First-principles data

We ran PET-MAD-S 1.6 (machine-learned potential) on MgBePb2As4 [I-4] and found that its volume is 26 Å³ per atom.

When Zr5TaN6 [C2/m] is calculated with r2SCAN, the volume is 12 Å³ per atom.

When AgS2 [Pa-3] is calculated with r2SCAN+rVV10, the volume is 19 Å³ per atom.

When strontium iron aluminum oxide (Sr₂FeAlO₆) [Fm3̄m, #225] is calculated with r2SCAN, the volume is 11 Å³ per atom.

When RaHfTeO₆ [P3̄1c, #163] is calculated with r2SCAN, the volume is 17 Å³ per atom.

We ran r2SCAN+rVV10 on aluminum oxybromide (AlOBr) [Pca2₁, #29] and found that its volume is 20 Å³ per atom.

When nickel platinum antimonide (NiPt₂Sb₃) [P6₃/mmc, #194] is calculated with r2SCAN, the volume is 20 Å³ per atom.

When the Ti-Co-Cu compound Ti₅Co₆Cu [Immm, #71] (+1.5% uniaxial strain along [001]) is calculated with EAM (force field) (remark: doubtful: it relaxed to a cell whose proportions differ from the given one's by over 8%), the volume is 14 Å³ per atom.

When In₂B₂P₃As [P4̄m2, #115] is calculated with LDA, the volume is 18 Å³ per atom.

When MnGe(BO3)2 [R-3] is calculated with r2SCAN+U, the volume is 9 Å³ per atom.

We ran r2SCAN on barium nickel silicide (BaNi₂Si₂) [I4/mmm, #139] and found that its volume is 19 Å³ per atom. In experiments on BaNi2Si2 (Cmcm), the volume is 19.70 Å³/atom (diffraction).

We ran r2SCAN on KSbO3-type La₃Ir₃O₁₁ and found that its volume is 13 Å³ per atom. When it is measured, the volume is 12.60 Å³/atom (diffraction).

We ran PBEsol on BaCuBSe₃ [C2/m, #12] (at 4 GPa) and found that its volume is 21 Å³ per atom.

We ran r2SCAN on the Sr-Ag-Sn compound Sr₂Ag₆Sn [P3̄m1, #164] and found that its volume is 23 Å³ per atom.

When strontium scandium oxide (Sr₃Sc₄O₉) [R3, #146] is calculated with r2SCANh, the volume is 14 Å³ per atom.

We ran r2SCAN on rock-salt cadmium selenide (+1.5% uniaxial strain along [001]) and found that its volume is 23 Å³ per atom. In experiments on unstrained CdSe (P63mc), the volume is 28.05 Å³/atom (diffraction).